- In₃PbBi [P2₁/m]: HSE06 (remark: doubtful) mean density of states in a window of roughly ±0.2 eV centred on EF 0.262 states/eV per atom
- DyO(NO₃) [Aem2]: r²SCANh, of the electrons alone, at long wavelengths birefringence 0.113, refractive index 1.703
- Cs₆NbP₄ [P6₃mc]: r²SCAN+rVV10 calculated band gap 0.00 eV
- ScMnRu₂C [P4/mmm]: r2SCAN elastic modulus c11 394 GPa, elastic modulus c12 145 GPa, elastic modulus c13 96.6 GPa, elastic modulus c33 390 GPa, elastic modulus c44 68.4 GPa, elastic modulus c66 143 GPa
- MgPtF6 [R-3]: r2SCAN effective hole mass parallel to the ab plane 6.3 m₀, mh* along c 4.0 m₀
- Tl₂Cu₂SnBr₆ [C2/m]: r²SCAN+rVV10 mh* (∥ b) 1.6 m₀, mh at 14° to [001] 1.7 m₀, effective hole mass along a direction tilted 14° from the normal to the b–c plane 3.1 m₀
- Sr₉In₄N [I4/m]: r2SCAN formation energy per atom -0.49 eV per atom
- SnTaO₃ [C2], hydrogen interstitial: r²SCAN with HSE06 band edges ε(+/0) − Ev 0.06 eV, Ec − ε(+/0) 0.00 eV
- CrF3 [R-3c]: PBE0 calculated band gap 6.02 eV
- Cu₈AlGe [P2₁]: r2SCAN cell volume per atom 12.2 Å3/atom
- sodalite-type Mg₄P₆N₁₂S: r2SCAN bulk modulus K 153 GPa
- K₂Li₂HfS₄ [C2/m]: PBEsol static relative permittivity 18.5
- Sr₄Zn₂TaSbO₁₀F₂ [Cm], ion: Mn2+: a hybrid's calculation of manganese's light (HSE06 ΔSCF on r²SCAN+U's structure, scaled to measurement) photon energy of Mn(II) emission 1.87 eV
- Ag₃BiF₈ [P2]: r2SCAN (remark: has imaginary modes; may be too low, without LO-TO splitting) highest phonon frequency ω_max 439 1/cm
- TiMoB₂ [Pmc2₁]: r2SCAN shortest B–B bond length 1.83 Å, dNN(Mo–B) 2.32 Å, dNN(Ti–B) 2.32 Å
- rock-salt calcium sulphide, oxygen incorporated on the sulfur sublattice: DD-RSH-CAM (remark: further charges may be stable) ε(2+/0) − Ev 0.62 eV, Ec − ε(2+/0) 3.60 eV
- Sn₃Ge [P-4m2], Ge(3d5/2) photoemission peak: HSE06 (remark: The crystal has few states at the Fermi level, so the lifted electron may raise that level in the supercell, and the energy with it. In r2SCAN such crystals' lines lay up to 0.8 eV above those with the electron taken out) Fermi-referenced EB 29.04 eV
- AuGa [P2₁/m]: PBEsol mean density of states in a window of roughly ±0.2 eV centred on EF 0.272 states/eV per atom, mean Fermi velocity ⟨vF⟩ 9.171 10⁵ m/s, unscreened plasma energy averaged over polarisation directions 6.770 eV, directionally averaged resistivity–mean free path product 12.19 10⁻¹⁶ Ω m²
- hexagonal lanthanum(III) chloride, p-type transport: r²SCAN + spin-orbit coupling Seebeck coefficient S at T = 600 K and doping concentration 1e+18 cm⁻³ 787 uV/K, Seebeck coefficient S at T = 600 K and doping concentration 1e+19 cm⁻³ 589 uV/K, Seebeck coefficient S at T = 600 K and doping concentration 1e+20 cm⁻³ 391 uV/K, Seebeck coefficient S at T = 600 K and doping concentration 1e+21 cm⁻³ 198 uV/K
- BiMo₂O₆ [C2/c]: r²SCAN+rVV10 cell volume per atom 12.5 Å3/atom
- Ba₂LaCu₂NbO₈ [I4/mcm]: r2SCAN pressure derivative of the band gap 4.5 meV/GPa, calculated bandgap volume deformation potential αV -0.59 eV, calculated aV (lowest direct gap) 0.43 eV, volume dependence of the magnetic moment, ∂ln m/∂ln V 0.12, bulk modulus under hydrostatic loading 130 GPa
- P21/m TiS3(001) on P42/mnm SnO2(110), fit 2: r²SCAN+rVV10 separation work 0.359 J/m², shortest interatomic distance across the interface 3.02 Å, dipole potential step across the interface -0.355 eV
- Sc3RuAg2 [P4/mmm]: r2SCAN D(EF) 0.59 per eV per atom
- KGdGeS₄(10-1) [P2₁], outermost layer Gd, subsurface S, from the bulk band edges: r²SCAN+rVV10 E_vac − E_VBM 5.52 eV